Simulation summary

Y4PAsBiSb (P2/m)
functional: r2SCAN+SOC
remark: doubtful: it includes the strain energy of another functional's geometry
E<sub>form</sub>: -1.54 eV/atom

TaVSi (P4/nmm)
functional: PBEsol
E<sub>form</sub>: -0.61 eV/atom

LiB (P6<sub>3</sub>/mmc)
functional: r2SCAN+SOC
E<sub>form</sub>: -0.22 eV/atom

Na4RaP2 (R-3m)
functional: optB88-vdW
E<sub>form</sub>: -0.58 eV/atom

CoAu<sub>6</sub>In<sub>2</sub> (C2/m)
functional: r2SCAN
E<sub>form</sub>: -0.06 eV/atom

CsCuClBr (Cmcm)
functional: MACE-MPA-0 (machine-learned potential)
E<sub>form</sub>: -1.24 eV/atom

CdSeO<sub>4</sub>·H<sub>2</sub>O (P2<sub>1</sub>/c)
functional: r2SCAN
E<sub>form</sub>: -1.03 eV/atom
expt.: CdSeO4(H2O)1 (phase not stated): formation enthalpy -225.2 kcal/mol, or -1.085 eV/atom (298 K)

PrIr₄B₄ (No. 86)
functional: r2SCAN
E<sub>form</sub>: -0.62 eV/atom

Li<sub>5</sub>Ba<sub>2</sub>As<sub>3</sub> (Cmc2<sub>1</sub>)
functional: r2SCAN
E<sub>form</sub>: -0.99 eV/atom

Y<sub>10</sub>B<sub>14</sub>O<sub>3</sub> (P-3m1)
functional: r2SCAN
E<sub>form</sub>: -1.18 eV/atom

chalcopyrite In<sub>0.5</sub>Ga<sub>0.5</sub>Sb
functional: r2SCAN+rVV10
remark: doubtful: it includes the strain energy of another functional's geometry
E<sub>form</sub>: -0.20 eV/atom

B20 PtAl
functional: BEEF-vdW
E<sub>form</sub>: -1.01 eV/atom
expt.: formation enthalpy -199.9 kJ/mol (quoted from the de Boer and Pretorius compilations)

Cs<sub>2</sub>HfF<sub>6</sub> (P-3m1)
functional: r2SCAN
E<sub>form</sub>: -3.72 eV/atom

La2CuBi4 (P-4m2)
functional: r2SCAN+rVV10
E<sub>form</sub>: -0.75 eV/atom

NaLaSnO<sub>4</sub> (P4/nmm)
functional: MACE-MPA-0 (machine-learned potential)
E<sub>form</sub>: -2.40 eV/atom

LiNdTe<sub>5</sub>Se (Pmmn)
functional: vdW-DF3-opt2
E<sub>form</sub>: -0.73 eV/atom